Computed values

Within r2SCAN, Hf8In (I4/mmm) is found to have an ε″ (interband, 3 eV) of 13 and an ε″ (interband, 5 eV) of 9.0. ScPd2Si3 (C2/m) was studied in r2SCAN, where its bulk resistivity times mean free path along the axis where the product is largest equals 29.1 ×10⁻¹⁶ Ω m². The (11-20) surface plane of ordered Sn0.8Ge0.2Te (R-3m) (film 6.6 angstroms in thickness) was studied in mBEEF (remark: doubtful: the cells may differ in a second way, such as a distortion that only some of them made, so their differences needn't come from the stated change), where its surface electron affinity χ equals 4.52 eV. Within r²SCAN+rVV10, Sn(NH2)2F2 (C2/m) is found to have an elastic stiffness constant C46 of 1.7 GPa. Within r2SCAN, Mg2Au3Sn (P4/mmm) is found to have a reflectance at 450 nm of 78 %, a reflectance at 550 nm of 78 %, a reflectance at 633 nm of 82 % and a reflectance at 650 nm of 82 %. ScRe2/β-Ga2O3(-201) was studied in r2SCAN, where its interfacial energy per unit area (γ_int) equals -2.81 J/m². Within r2SCAN, the (110) surface of antifluorite Li2Se (Fm-3m) (ending in Li2Se over Li2Se) is found to have an average surface stress (f_xx + f_yy)/2 (positive in tension) of 0.1 N/m. Within r²SCAN and r²SCAN+rVV10, α-stannous selenide is found to have an ε_∞ of 15.0, an ε_ionic of 15.4, a refraction index of 3.88, a birefringence δ of 0.259, a reflectance in the transparent region below the gap of 0.348 and an α_el of 10.7 Å³ per formula unit. Measurements on it find an electronic permittivity of 18 (single crystal, along b, 295 K, far-infrared reflectance) and a refractive index of 3.8 (at 589 nm). Within r2SCAN, CsCaAsO4 (P21/m) is found to have a ΔE_f of -2.25 eV atom⁻¹. Within r2SCAN, RhPd2In6 (P-3m1) is found to have a bare Drude plasma energy of 7.33 eV, a minimum unscreened ħω_p over polarizations of 7.14 eV, a lowest plasmon energy of 12.44 eV, a negative of the ratio of the real to the imaginary part of the permittivity at 633 nm of 1.1, a fraction of incident sunlight absorbed by an opaque specimen of 25 % and a daylight transmittance of a 10 nm film of 39 %. Within r²SCAN+rVV10, ilmenite-type zinc metagermanate is found to have a ρ_calc of 6.32 g/cc, a formation energy with respect to competing phases of 13 meV atom⁻¹ and an E_coh per atom of 4.68 eV atom⁻¹. Within HSE06+SOC, n-type conduction in ordered BaSe0.75S0.25 (R-3m) is found to have a thermopower S with 1e+18 carriers/cm³ at 300 K of -494 μV K⁻¹, a thermopower S with 1e+19 carriers/cm³ at 300 K of -298 μV K⁻¹ and a thermopower S with 1e+20 carriers/cm³ at 300 K of -124 μV K⁻¹.